Simulation summary

yttrium manganese silicide (Y₂MnSi₂) [No. 12]
functional: r2SCAN
maximum integrated spin magnetization within an atomic sphere: 3.47 μB

Ba₃NiRuSbO₉ [No. 164]
functional: r2SCAN+U
maximum integrated spin magnetization within an atomic sphere: 1.73 μB

sodium neptunium fluoride (NaNpF₄) [No. 141]
functional: r2SCAN+U
maximum integrated spin magnetization within an atomic sphere: 3.52 μB

cesium aluminum plutonium oxide (Cs₂AlPu₃O₁₂) [No. 12]
functional: r2SCAN+U
maximum integrated spin magnetization within an atomic sphere: 1.95 μB

AcFe₂RhO₆(O₂) [No. 10]
functional: r2SCAN+U
maximum integrated spin magnetization within an atomic sphere: 3.68 μB

NiF3 [C2/m]
functional: r2SCAN+U+rVV10
maximum integrated spin magnetization within an atomic sphere: 0.94 μB

silver copper bromide (Ag₂CuBr₆) [No. 14]
functional: r2SCAN+U+rVV10
maximum integrated spin magnetization within an atomic sphere: 0.47 μB
energy of the most stable non-altermagnetic spin configuration with respect to the most stable altermagnetic one: -2.1 meV per magnetic atom

intermetallic V₄Ir₅Al [No. 123]
functional: r2SCAN
maximum integrated spin magnetization within an atomic sphere: 0.76 μB

intermetallic Y₂FeIr₃ [No. 166]
functional: r2SCAN
maximum integrated spin magnetization within an atomic sphere: 2.93 μB

intermetallic Ti₆FeIn₂ [No. 38]
functional: r2SCAN
maximum integrated spin magnetization within an atomic sphere: 0.91 μB

strontium gallium germanide (Sr₈GaGe₂) [No. 12]
functional: r2SCAN
maximum integrated spin magnetization within an atomic sphere: 0.17 μB

Gd₂TeO₆ [No. 19]
functional: r2SCAN
maximum integrated spin magnetization within an atomic sphere: 6.87 μB
mean spin-splitting energy over the uppermost 1 eV of the occupied bands: 0.010 eV
avg. spin splitting (CBM to CBM + 1 eV): 0.009 eV
energy of the most stable non-altermagnetic spin configuration with respect to the most stable altermagnetic one: 0.0 meV per magnetic atom

scandium plutonium sulfide (Sc₂PuS₄) [No. 63]
functional: r2SCAN
maximum integrated spin magnetization within an atomic sphere: 5.00 μB

K2ReI6 [P21/c]
functional: r2SCAN+rVV10
maximum integrated spin magnetization within an atomic sphere: 2.12 μB
mean spin-splitting energy over the uppermost 1 eV of the occupied bands: 0.016 eV
avg. spin splitting (CBM to CBM + 1 eV): 0.005 eV
energy of the most stable non-altermagnetic spin configuration with respect to the most stable altermagnetic one: 0.9 meV per magnetic atom

TaFe2Ir [P4/mmm]
functional: r2SCAN
maximum integrated spin magnetization within an atomic sphere: 2.36 μB
mean spin-splitting energy over the uppermost 1 eV of the occupied bands: 0.340 eV
avg. spin splitting (CBM to CBM + 1 eV): 0.33 eV
largest transport spin polarization: 7 %
energy of the most stable non-altermagnetic spin configuration with respect to the most stable altermagnetic one: 17 meV per magnetic atom

intermetallic MgTi₅Co₄ [No. 123]
functional: r2SCAN
maximum integrated spin magnetization within an atomic sphere: 1.41 μB

rubidium iridium tungsten oxide (RbIrWO₆) [No. 74]
functional: r2SCAN
maximum integrated spin magnetization within an atomic sphere: 0.67 μB
mean spin-splitting energy over the uppermost 1 eV of the occupied bands: 0.048 eV
avg. spin splitting (CBM to CBM + 1 eV): 0.037 eV
largest transport spin polarization: 57 %
energy of the most stable non-altermagnetic spin configuration with respect to the most stable altermagnetic one: 1.8 meV per magnetic atom

pyrochlore Hg₂Ni₂SF₆
functional: r2SCAN+U
maximum integrated spin magnetization within an atomic sphere: 1.76 μB
mean spin-splitting energy over the uppermost 1 eV of the occupied bands: 0.040 eV
avg. spin splitting (CBM to CBM + 1 eV): 0.001 eV
energy of the most stable non-altermagnetic spin configuration with respect to the most stable altermagnetic one: 0.3 meV per magnetic atom

Y2MgIrO6 [R3]
functional: r2SCAN
maximum integrated spin magnetization within an atomic sphere: 0.47 μB

intermetallic Y₅Al [No. 123]
functional: r2SCAN
maximum integrated spin magnetization within an atomic sphere: 0.62 μB

AgCoF4 [Cmmm]
functional: r2SCAN+U
maximum integrated spin magnetization within an atomic sphere: 3.03 μB

intermetallic KMnBi [No. 129]
functional: r2SCAN+rVV10
maximum integrated spin magnetization within an atomic sphere: 4.34 μB
experiment: ordered moment = 4.5 μB (powder, for Mn, 8.5 K, neutron diffraction)

intermetallic La₄CoAu₃ [No. 123]
functional: r2SCAN
maximum integrated spin magnetization within an atomic sphere: 1.66 μB

MnPaAsO6 [P-31c]
functional: r2SCAN+U
maximum integrated spin magnetization within an atomic sphere: 4.34 μB
mean spin-splitting energy over the uppermost 1 eV of the occupied bands: 0.012 eV
avg. spin splitting (CBM to CBM + 1 eV): 0.004 eV
energy of the most stable non-altermagnetic spin configuration with respect to the most stable altermagnetic one: 1.0 meV per magnetic atom